Simulation summary

body-centered cubic Li, +0.8% biaxial strain in the (001) plane / PBEsol / mean atomic volume: 20 Å³/atom [expt.: unstrained Li (Im-3m): volume = 21.61 Å³/atom (293 K, diffraction)]
Y4Mg2RuSi3 in Immm, No. 71, no spin / r2SCAN / mean atomic volume: 22 Å³/atom
hcp Zn in P63/mmc, No. 194, at 5 GPa / LDA / mean atomic volume: 13 Å³/atom [expt.: Zn (P63/mmc) at ambient pressure: volume = 15.21 Å³/atom (diffraction)]
SnF3 in Fm-3m / r²SCAN+rVV10 / mean atomic volume: 20 Å³/atom
BeGa2O4 in P-3m1, No. 164 / r2SCAN / mean atomic volume: 9 Å³/atom
YZnSn in P63/mmc, No. 194 / PET-OMAD-S (machine-learned potential) / mean atomic volume: 22 Å³/atom
B2NP in Amm2, -3% uniaxial strain along [100] / r²SCAN+rVV10 / mean atomic volume: 10 Å³/atom
W12ZnC11 in P-6m2, No. 187 / r2SCAN / mean atomic volume: 11 Å³/atom
ZrTaAsS in P3m1, No. 156 / PBE / mean atomic volume: 18 Å³/atom
AgMn2Te4 in Fd-3m, No. 227 / PBE / mean atomic volume: 28 Å³/atom
Ca2CuNiN2 in P42/mnm / r2SCAN / mean atomic volume: 15 Å³/atom
RuIr in P-3m1, No. 164 / PBEsol / mean atomic volume: 14 Å³/atom
rock-salt LaP in Fm-3m / rSCAN / mean atomic volume: 28 Å³/atom [expt.: volume = 27.18 Å³/atom (diffraction)]
ZnGeN2 in R-3m, No. 166 / PBE+D3(BJ) / mean atomic volume: 10 Å³/atom [expt.: ZnGeN2 (Pna21): volume = 11.40 Å³/atom (diffraction)]
Pt in Fm-3m / r2SCAN / mean atomic volume: 15 Å³/atom [expt.: volume = 15.09 Å³/atom (diffraction)]
LaAlGe in I41md, +2.4% biaxial strain in the (001) plane / r2SCAN / mean atomic volume: 24 Å³/atom [expt.: unstrained LaAlGe (I41md): volume = 23.23 Å³/atom (diffraction)]
cubic ZnS, +1.2% biaxial strain in the (001) plane / r2SCAN / mean atomic volume: 20 Å³/atom [expt.: unstrained ZnS (F-43m): volume = 19.78 Å³/atom (diffraction)]
Rb2PtTe2 in Immm / PBEsol / mean atomic volume: 34 Å³/atom
SnO in P21/c, No. 14 / r2SCAN / mean atomic volume: 20 Å³/atom [expt.: SnO (P4/nmm): volume = 18.13 Å³/atom (296 K, diffraction)]
SrGa2Te4 in I422, No. 97 / HSE06 / mean atomic volume: 33 Å³/atom [expt.: SrGa2Te4 (Cccm): volume = 32.54 Å³/atom (diffraction)]
Li2AuSn2 in I41/amd, No. 141 / r2SCAN / mean atomic volume: 21 Å³/atom
ordered ScGa0.5Al0.5O3 in R3, No. 146 / PBE / mean atomic volume: 11 Å³/atom
ScPt4AgGe in P4/mmm, No. 123, no spin / r2SCAN / mean atomic volume: 16 Å³/atom
La2ScAlO6 in P21/c / r2SCAN / mean atomic volume: 12 Å³/atom